Formula  Symmetry  Case  Functional  Remark  Atomic volume [Å³ per atom]  lab value
CaYCuSe3  Cmcm, orthorhombic  -  r2SCAN  -  23.3  -
Na3Ag3As2  R-3m  -  r2SCAN  -  23.2  -
Pd7Sn3  C2/m, monoclinic  +1% biaxial strain in the (001) plane  r2SCAN  -  16.6  -
Ti3RePt2  P4/mmm, tetragonal  -  HSE06  -  15.3  -
ScInGaN3  P3m1, trigonal  -  PBEsol  -  11.1  -
Na2HgS2  Pbca  -  r2SCAN  -  24.8  -
Sc6Mg2Al  P-3m1  -  r2SCAN  -  22.8  -
SnZrCl6  R-3, rhombohedral  -  r2SCAN  -  28.0  -
UFe2P2  P4/nmm  -  r2SCAN  doubtful: the cell isn't fully relaxed  14.1  -
PbS  I4/mmm, tetragonal  -  LDA  -  24.5  PbS (Fm-3m): volume = 26.06 Å³/atom (250 K, diffraction)
Ag5Br7  P-1, triclinic  -  r²SCAN+rVV10  -  25.1  -
Rb3NaNp2Se6  C2/m, monoclinic  -  r²SCAN+rVV10  -  31.0  -
Zn3S2Te  I-4m2, tetragonal  -1.5% uniaxial strain along [001]  PET-OMat-S (machine-learned potential)  -  23.0  -
Na2TeO4  Pbam  -  HSE06  -  12.5  Na2TeO4 (Pbcn): volume = 13.22 Å³/atom (diffraction)
SrAuP  P-6m2, hexagonal  -  r2SCAN  -  23.1  -
HfNi11P  C2/m, monoclinic  -  r2SCAN  -  11.3  -